{"compound": "B3C2Y2", "space_group": "Cmmm", "method": "r2SCAN", "remark": "without LO-TO splitting", "highest phonon wavenumber at q = 0 (without LO–TO splitting) [cm^-1]": 1585}
{"compound": "S3Sb3Se", "space_group": "P-1", "method": "HSE06+SOC", "intrinsic carrier concentration at 300 K [per cm³]": 2.2e+21, "intrinsic carrier concentration at 600 K [per cm³]": 2.2e+21, "intrinsic carrier concentration at 900 K [per cm³]": 2.2e+21}
{"compound": "Bi3NbO7", "space_group": "P-1", "system": "(110) surface, ending in half a plane of Bi over 2 O, from the bulk band edges", "method": "r2SCAN", "surface ionization potential (IP) [eV]": 4.67}
{"compound": "ordered Al0.75Ga0.25N", "space_group": "Pm-3m", "method": "HSEsol", "E_onset (α = 10 μm⁻¹) [eV]": 6.734, "reflectivity at 589 nm [%]": 14.62, "refractive index n (λ = 589 nm)": 2.239, "589 nm extinction coefficient": 0.000, "refractive index n (λ = 193 nm)": 2.812, "193 nm extinction coefficient": 0.080}
{"compound": "MgRh2Y2", "space_group": "C2/c", "method": "r2SCAN", "lightness in the CIE L*a*b* color space": 76, "CIELAB red-green coordinate a*": 1, "b*": -2, "chroma C*": 2}
{"compound": "ordered Mg0.5Zn0.5S0.75Te0.25", "space_group": "Amm2", "system": "uniaxial strain ∥ [010]: -2.4%", "method": "r2SCAN", "static εr": 8.1}
{"compound": "Al2AsGa4Sb5", "space_group": "C2", "system": "+1% biaxial (001) strain at constant perpendicular cell length", "method": "PBEsol", "remark": "doubtful: the gap is so narrow that the bands may be inverted", "average electron effective mass [mₑ]": 0.02}
{"compound": "Co6NiRh", "space_group": "Amm2", "method": "r2SCAN", "volume per atom [Å³ per atom]": 11.3}
{"compound": "Cl6CsIrSr", "space_group": "P312", "method": "r2SCAN+rVV10 shifted to the HSE06 gap", "zero-frequency electronic refractive index": 1.70, "electronic contribution to the dielectric constant": 2.89, "refractive index n (λ = 589 nm)": 1.73, "long-wavelength Δn": 0.001, "birefringence at 589 nm": 0.002, "Abbe number Vd": 33}
{"compound": "Hf2ZrIrAu2Al3", "space_group": "Amm2", "method": "r2SCAN", "5d-projected local density of states at the Fermi level per eV per hafnium atom": 0.71, "4d-projected local density of states at the Fermi level per eV per zirconium atom": 0.74, "5d-projected local density of states at the Fermi level per eV per iridium atom": 0.28, "5d-projected local density of states at the Fermi level per eV per gold atom": 0.11, "3p-projected local density of states at the Fermi level per eV per aluminum atom": 0.25}
{"compound": "K2O4PuSr", "space_group": "P2/m", "method": "r2SCAN+U", "volume per atom [Å³ per atom]": 17.4}
{"compound": "As2BaCaZn", "space_group": "Cmc2_1", "method": "r2SCAN+rVV10", "volume per atom [Å³ per atom]": 26.3}
{"compound": "Zr3TiN4", "space_group": "R-3m", "method": "r2SCAN", "4d-projected local density of states at the Fermi level per eV per zirconium atom": 0.46, "3d-projected local density of states at the Fermi level per eV per titanium atom": 0.84, "2p-projected local density of states at the Fermi level per eV per nitrogen atom": 0.11}
{"compound": "crystalline Nb3AlN4 on an Al2O3 substrate", "method": "r2SCAN", "remark": "a learned potential made the glass", "vacuum work function of the separated metal slab [eV]": 4.065, "W_sep (unrelaxed) [J/m^2]": 1.856}
{"compound": "NdMg4Ga2", "space_group": "Cmmm", "system": "interstitial N", "method": "r2SCAN", "remark": "4f moments left out", "N binding energy (one added atom) [eV]": 1.36, "change in cell volume induced by one extra nitrogen atom [Å³]": 0.7, "ΔM_tot of the cell on adding one N atom [μB]": 0.00}
{"compound": "AgAs4Ba4Li3", "space_group": "Imm2", "system": "keeping the Ba4Li3AgP4 lattice", "method": "HISS+SOC", "calculated band gap [eV]": 1.36}
{"compound": "Ca3La2Si4", "space_group": "P21/c", "system": "(11-1) surface, ending in 2 Ca over La and, on the other side, ending in La over CaLaSi2", "method": "r2SCAN", "averaged surface energy E_surf [J/m^2]": 1.00, "mean tensile surface stress τ (in-plane average) [N/m]": 0.7}
{"compound": "Ca2FeMoO6", "space_group": "P2_1/c", "system": "(010) facet, slab thickness = 5.5 Å", "method": "HSE06", "surface electron affinity (EA) [eV]": 2.60}
{"compound": "ordered GaSb0.75As0.25", "space_group": "I-42m", "system": "antimony-on-arsenic antisite (Sb_As), Δμ at the growth limit of lowest defect ΔHf", "method": "r2SCAN+rVV10 with HSE06 band edges", "E_form at the VBM (q = 0) [eV]": -0.03}
{"compound": "Ba2Ce(CO3)3F", "space_group": "P21/m", "method": "r2SCAN+U", "B/G ratio": 2.16, "longitudinal wave speed cL [km s⁻¹]": 4.96, "shear wave velocity [km s⁻¹]": 2.66, "average acoustic velocity [km s⁻¹]": 2.97, "Debye temperature (ΘD) [K]": 371, "minimal lattice thermal conductivity (k_min) [W m⁻¹ K⁻¹]": 1.0}
{"compound": "hexagonal Na3P", "space_group": "P6_3/mmc", "experiment": "density 1.74 g/cm³ (hexagonal, calculated density)", "method": "r2SCAN", "distance to the convex hull [meV/atom]": 0.0, "cohesive energy [eV/atom]": 2.12, "D_calc [g/cm3]": 1.80}
{"compound": "BaMg4Si3", "space_group": "P4/mmm", "method": "r2SCAN", "zz component of the Ba electric-field-gradient tensor in its principal axis system [×10²¹ V/m²]": 7.95, "asymmetry parameter of the electric field gradient at Ba": 0.00, "absolute value of the nuclear quadrupole coupling constant of barium [MHz]": 45.4, "frequency of the uppermost Ba NQR line [MHz]": 22.7, "zz component of the Mg electric-field-gradient tensor in its principal axis system [×10²¹ V/m²]": 0.25, "asymmetry parameter of the electric field gradient at Mg": 0.52}
{"compound": "Cl3F5Sn2", "space_group": "C2/c", "method": "r2SCAN", "ΔHf [eV/atom]": -2.06}
{"compound": "C17H19ClN2S", "space_group": "Pc", "method": "r2SCAN+rVV10 shifted to the HSE06 gap", "zero-frequency electronic refractive index": 1.76, "electronic contribution to the dielectric constant": 3.11, "refractive index n (λ = 589 nm)": 1.80, "long-wavelength Δn": 0.155, "birefringence at 589 nm": 0.171, "Abbe number Vd": 27}
{"compound": "ZrPdGe", "space_group": "Pnma", "method": "r2SCAN", "modulus of rigidity [GPa]": 82.6, "Young's modulus [GPa]": 212, "transverse contraction ratio": 0.28, "D_calc [g/cm3]": 8.73, "bulk modulus −V(∂P/∂V) [GPa]": 161, "universal anisotropy index A^U": 0.18}
{"compound": "CaY2Pd2", "space_group": "P4/mbm", "method": "r2SCAN", "Y 4d electron count per atom (filled states)": 2.0, "normalized first moment of the occupied Y 4d projected density of states about EF [eV]": -2.05, "Pd 4d electron count per atom (filled states)": 9.4, "normalized first moment of the occupied Pd 4d projected density of states about EF [eV]": -3.40}
{"compound": "Cs4SiTe4", "space_group": "P-43n", "experiment": "volume 47.64 Å³/atom (293 K, diffraction)", "method": "r2SCAN+rVV10", "volume per atom [Å³ per atom]": 47.5}
{"compound": "β-Al0.25In0.25Ga1.5O3/β-AlIn0.5Ga0.5O3 on β-AlIn0.5Ga0.5O3(001)", "method": "a dielectric-dependent hybrid+SOC", "CBO (second layer relative to the first layer) [eV]": 0.157, "calculated Eg(first layer) [eV]": 4.93, "calculated Eg(second layer) [eV]": 5.13}
{"compound": "ordered PbS0.5Se0.5", "space_group": "C2/m", "method": "HSE12s", "remark": "doubtful", "average electron effective mass [mₑ]": 0.15}
{"compound": "tavorite-type FFeO4S", "space_group": "C2/c", "system": "(10-1) facet, terminated by O over FeSO2F", "method": "r2SCAN+U", "filled surface-state level above Ev [eV]": 0.52, "tensile surface stress τ averaged over in-plane directions [N/m]": 0.7}
{"compound": "Y3Au2In3", "space_group": "P-62m", "method": "r2SCAN", "Y 4d electron count per atom (filled states)": 2.1, "normalized first moment of the occupied Y 4d projected density of states about EF [eV]": -2.51, "Au 5d electron count per atom (filled states)": 9.5, "normalized first moment of the occupied Au 5d projected density of states about EF [eV]": -5.36, "In 5s electron count per atom (filled states)": 1.2, "normalized first moment of the occupied In 5s projected density of states about EF [eV]": -5.70}
{"compound": "La2S3Y2", "space_group": "C2/m", "method": "r2SCAN+rVV10", "modulus of rigidity [GPa]": 38.4, "Young's modulus [GPa]": 97.8, "transverse contraction ratio": 0.27, "D_calc [g/cm3]": 5.06, "bulk modulus −V(∂P/∂V) [GPa]": 70.9, "universal anisotropy index A^U": 0.92}